sodium triborate [Cc, #9] was studied in DFT (r2SCAN), where its volume equals 11 Å³/atom. When NaB3O5 (P21/c) is measured, the volume is 11.12 Å³/atom (diffraction). Sc3InN4 [R-3m] was studied in DFT (PBEsol), where its volume equals 12 Å³/atom. CeSi5 [Immm] was studied in DFT (PBE), where its volume equals 18 Å³/atom. Within DFT (PBEsol), In4AlAs2Sb3 [Cm, #8] is found to have a volume of 31 Å³/atom. indium zirconium nitride (InZrN2) [R-3m, #166] was studied in DFT (PBE), where its volume equals 14 Å³/atom. Within DFT (r2SCAN), radium bismuth niobium oxide (Ra2BiNbO6) [I4/m, #87] is found to have a volume of 16 Å³/atom. B11 ZrAg [P4/nmm] (+3.6% uniaxial strain along [110]) was studied in DFT (PBEsol), where its volume equals 20 Å³/atom. Experiment gives unstrained ZrAg (P4/nmm) a volume of 19.85 Å³/atom (diffraction). tantalum hafnium carbide (TaHfC2) [P4/mmm, #123] was studied in DFT (PBE), where its volume equals 12 Å³/atom. zinc-blende cadmium(II) telluride (+1.5% biaxial strain in the (111) plane) was studied in Stillinger-Weber (force field), where its volume equals 35 Å³/atom. In experiments on unstrained CdTe (F-43m), the volume is 34.01 Å³/atom (diffraction). iron gallium telluride [P6_3/mmc, #194] was studied in r2SCAN+rVV10, where its volume equals 20 Å³/atom. Within DFT (r2SCAN), lead ytterbium sulfide (PbYbS2) [R-3m, #166] is found to have a volume of 24 Å³/atom. Within DFT (PBE), intermetallic TiCuIn2 [P4/mmm, #123] is found to have a volume of 18 Å³/atom. intermetallic NiCu3 [R-3m, #166] (+0.5% biaxial strain in the (0001) plane) was studied in DFT (PBE), where its volume equals 12 Å³/atom. Within DFT (PBEsol), NbSiAs [P4/nmm, #129] is found to have a volume of 16 Å³/atom. As measured, it has a volume of 16.04 Å³/atom (diffraction). Within optB86b-vdW, Li2GeN2 [I4/mmm] is found to have a volume of 15 Å³/atom. Within Tersoff (force field), Ge3Si [P3m1, #156] is found to have a volume of 22 Å³/atom. Bi2OCl2F2 [C2/m, #12] was studied in r2SCAN+rVV10, where its volume equals 19 Å³/atom. gold silver antimonide (AuAg2Sb) [P-3m1, #164] was studied in PBEsol+D3(BJ), where its volume equals 18 Å³/atom. Within DFT (r2SCAN), protactinium iron carbide (PaFeC2) [Amm2, #38] is found to have a volume of 12 Å³/atom. Th2SiP [R-3m, #166] was studied in DFT (r2SCAN), where its volume equals 27 Å³/atom. osbornite (titanium mononitride) was studied in GFN1-xTB (tight binding), where its volume equals 9 Å³/atom. In experiments on it, the volume is 9.49 Å³/atom (diffraction). Heusler ScNi2Ga was studied in DFT (PBEsol), where its volume equals 13 Å³/atom. As measured, it has a volume of 13.67 Å³/atom (diffraction). NaAu(SH)2 [P-1, #2] was studied in r2SCAN+rVV10, where its volume equals 19 Å³/atom. Within PET-OMat-S (machine-learned potential), B1 strontium monotelluride (+1.6% biaxial strain in the (001) plane) is found to have a volume of 39 Å³/atom.